{"compound": "Pd3Bi2Se2", "space_group": "C2/m", "method": "r²SCAN+rVV10, from the Fermi surface", "mean plasma frequency [eV]": 3.52}
{"compound": "Ga2HfMoO8", "space_group": "Cm", "method": "r²SCAN", "mean electron effective mass [electron masses]": 2.15}
{"compound": "2H-molybdenum sulfide selenide", "space_group": "P6_3mc", "method": "r²SCAN", "density [g/cm³]": 5.67, "energy above competing phases [meV/atom]": 8, "cohesive energy [eV/atom]": 4.56}
{"compound": "ordered Sc0.5In0.5N", "space_group": "P3m1", "method": "PET-MAD-S 1.6 (machine-learned potential)", "elastic constant C44 [GPa]": 53.81, "Poisson's ratio (Hill average)": 0.340, "longitudinal speed of sound in a polycrystal [km/s]": 6.122, "transverse speed of sound in a polycrystal [km/s]": 3.013, "elastic Debye temperature [K]": 408.7}
{"compound": "LaHg2", "space_group": "P6/mmm", "method": "r²SCAN", "density [g/cm³]": 11.26, "energy above competing phases [meV/atom]": -23, "cohesive energy [eV/atom]": 2.20, "states at Fermi level [per eV per atom]": 0.70}
{"compound": "CdCl2-type CdBr2", "space_group": "R-3m", "method": "r²SCAN+D3(BJ)", "formation energy [eV per atom]": -1.24, "experiment": "formation enthalpy = -316.2 kJ/mol (298 K)"}
{"compound": "Mg2Cd", "space_group": "Cmcm", "method": "PET-OMAD-S (machine-learned potential)", "formation energy [eV per atom]": -0.09}
{"compound": "Ba4GeTe2", "space_group": "Cmcm", "method": "r²SCAN", "formation energy [eV per atom]": -1.39}
{"compound": "BN", "space_group": "F-43m", "system": "-2% biaxial strain in the (110) plane", "method": "GGA-PBE", "volume [Å³ per atom]": 5.8, "experiment": "unstrained BN (F-43m): volume = 5.91 Å³/atom (diffraction)"}
{"compound": "PbGeSeTe", "space_group": "R3m", "method": "LDA", "volume [Å³ per atom]": 26.4}
{"compound": "LuGeF7", "space_group": "P6_3/m", "method": "r²SCAN", "net magnetic moment [μB per atom]": 0.00}
{"compound": "Tl4(OH)Cl3", "space_group": "R3", "method": "vdW-DF-cx", "formation energy [eV per atom]": -0.96}
{"compound": "RbNaNi2F6", "space_group": "Amm2", "method": "r²SCAN+rVV10", "largest atomic moment [μB]": 1.67, "magnetisation [T]": 0.00, "lead of parallel spins over the best other order [meV per magnetic atom]": -118.3}
{"compound": "MgZnPI", "space_group": "P3m1", "system": "at 4 GPa", "method": "GGA-PBEsol", "remark": "doubtful", "static dielectric constant": 12.3}
{"compound": "BiSb5Se9", "system": "sheet", "method": "WC", "calculated smallest direct gap [eV]": 0.831}
{"compound": "Cs2CuMoF6", "space_group": "Fm-3m", "method": "r²SCAN+U", "density [g/cm³]": 5.35}
{"compound": "AuAlS2", "space_group": "R-3m", "method": "r²SCAN+rVV10", "bulk modulus [GPa]": 91}
{"compound": "Y2SnSe5", "space_group": "P21/m", "method": "r²SCAN+rVV10", "density [g/cm³]": 5.79, "energy above competing phases [meV/atom]": 113, "cohesive energy [eV/atom]": 4.63, "states at Fermi level [per eV per atom]": 0.38}
{"compound": "Sr4SbBr5", "space_group": "Immm", "method": "r²SCAN+rVV10 with independent particles and HSE06's gap, where absorption reaches 1 per μm", "photon energy at which absorption reaches 1 per μm [eV]": 2.10}
{"compound": "NaHg2InO4", "space_group": "C2/m", "system": "gap: HSE06, wavelength: 589, thickness: 500", "method": "r²SCAN with independent particles and HSE06's gap, at long wavelengths", "long-wave refractive index by independent particles": 2.10, "long-wave birefringence by independent particles": 0.356}
{"compound": "PmAu4Zn2", "space_group": "I4/mmm", "method": "GGA-PBEsol", "remark": "4f moments left out", "net magnetic moment [μB per atom]": 0.00}
{"compound": "Cs3Mn2F6", "space_group": "I4/mmm", "method": "r²SCAN+U", "largest atomic moment [μB]": 4.18, "magnetisation [T]": 0.00, "lead of parallel spins over the best other order [meV per magnetic atom]": -27}
{"compound": "LiSi2P5", "space_group": "C2/m", "method": "r²SCAN+rVV10", "volume [Å³ per atom]": 19.8}
{"compound": "La7Lu", "space_group": "Fm-3m", "method": "isotropic Eliashberg theory in PBEsol", "superconducting temperature by isotropic Eliashberg theory [K]": 7.8}
{"compound": "CaMg2Bi2", "space_group": "P-3m1", "system": "at 2 GPa", "method": "LDA", "hole mass (harmonic mean over directions) [m_e]": 0.132, "experiment": "CaMg2Bi2 (P-3m1) at ambient pressure: hole mass = 0.46 m_e (single crystal, density-of-states mass from room-temperature Seebeck and Hall data)"}
{"compound": "ZrOTe", "space_group": "P213", "method": "r²SCAN+rVV10", "density [g/cm³]": 7.02, "energy above competing phases [meV/atom]": 204, "cohesive energy [eV/atom]": 6.00}
{"compound": "BiB3O6 (bismuth triborate)", "space_group": "C2", "method": "an optimally tuned hybrid (PBE-based, with a spin-orbit correction)", "calculated excess of the least direct gap over the band gap, by the optimally tuned hybrid [eV]": 0.40}
{"compound": "Ti4Ni5Ge4", "space_group": "P-43m", "method": "GGA-PBE", "net magnetic moment [μB per atom]": 0.00}
{"compound": "NaYS2 (sodium yttrium sulfide)", "space_group": "R-3m", "method": "HSE06@PBE", "calculated smallest direct gap [eV]": 4.235}
{"compound": "rhombohedral aluminium fluoride", "method": "GGA-PBEsol", "bulk modulus [GPa]": 41, "experiment": "bulk modulus = 53.06 GPa (powder, 295 K, diamond-anvil X-ray diffraction)"}
{"compound": "ScAlN2", "space_group": "P4/mmm", "system": "-1.5% uniaxial strain along [110], other dimensions held", "method": "CHGNet 0.3.0 (machine-learned potential)", "energy relative to the unstrained cell [meV/atom]": 2.131, "uniaxial stress, positive in tension [GPa]": -4.635}
{"compound": "UZn3P3", "space_group": "P6_3/mmc", "method": "GGA-PBE", "volume [Å³ per atom]": 19.4}